Task: estimate the HSE06+D3 result for Bi2Ge3O9 [P6_3/m, #176].
Answer: calculated bandgap 4.60 eV

Task: estimate the PBEsol result for HgBiOSe [C2, #5].
Answer: calculated bandgap 0.76 eV

Task: estimate the optB88-vdW result for Pd5AuCu8 [Amm2, #38] (at 5 GPa).
Answer: calculated bandgap 0.00 eV

Q: What does HSE06 give for Zr2GaC [R-3m]?
A: The calculated bandgap is 0.00 eV.

Task: estimate the r2SCAN+rVV10 result for FrAg5Cl6 [C2/m, #12].
Answer: calculated bandgap 1.74 eV

Q: What does HSE06+D3 give for Te2P2Se [R-3m] (on the lattice of Te2As2Se)?
A: The calculated bandgap is 0.40 eV.

Experimentally, BaZrO3 (Pm-3m) has a band gap of 5.0 eV (perovskite, powder, optical spectroscopy).
Q: What does HSE06 give for cubic perovskite BaZrO3?
A: The calculated bandgap is 4.72 eV.

Q: What does r2SCAN+SOC give for Ti5W4Al [P4/mmm, #123]?
A: The calculated bandgap is 0.00 eV.

Q: What does HSE06 give for Pb2SnI6 [R-3m, #166]?
A: The calculated bandgap is 2.64 eV.

Q: What does SCAN+rVV10 give for BeZnTe2 [Cm]?
A: The calculated bandgap is 2.19 eV.

Q: What does evGW@r2SCAN give for Rb2SrSn2S4 [C2/m]?
A: The calculated bandgap is 2.00 eV.

Q: What does HSE06 give for LiNbCoAl [P4/nmm, #129]?
A: The calculated bandgap is 0.00 eV.

Q: What does HSE06 give for ZrAuCuIn [F-43m, #216]?
A: The calculated bandgap is 0.00 eV.

Task: estimate the r²SCAN result for Ta2GaC MAX phase.
Answer: calculated bandgap 0.00 eV

Task: estimate the HSE06+D3 result for SiSe [Cmc2_1, #36] (remark: doubtful).
Answer: calculated bandgap 0.66 eV

Task: estimate the HSE06 result for AlAsO4 [P-421m].
Answer: calculated bandgap 3.45 eV

Q: What does r²SCAN give for Na2CeAg2S4 [C2/m, #12]?
A: The calculated bandgap is 0.73 eV.

Q: What does HSE06 give for LiGe10MoTe8Se4 [P3m1, #156]?
A: The calculated bandgap is 0.67 eV.

Q: What does LDA give for CsNaZnO2 [C2/c, #15]?
A: The calculated bandgap is 2.26 eV.

Task: estimate the r²SCAN result for MgPd12In3 [P4/mmm, #123].
Answer: calculated bandgap 0.00 eV

Q: What does r²SCAN give for Y6Au2C [P21/c]?
A: The calculated bandgap is 0.00 eV.

Task: estimate the HSE06+D3(BJ) result for BiSb3S4Te2 [Cm, #8] (under uniaxial strain of +1% in the [010] direction).
Answer: calculated bandgap 0.94 eV

As measured, unstrained SnSe2 (P-3m1) has a band gap of 1.21 eV (300 K, piezoreflectance).
Q: What does GW (G0W0@HSE06) give for CdI2-type SnSe2 (under biaxial strain of -1.5% in the (0001) plane)?
A: The calculated bandgap is 1.45 eV.

Q: What does HSE06 give for Ag2AuSn2 [P3m1, #156] (at 3 GPa)?
A: The calculated bandgap is 0.00 eV.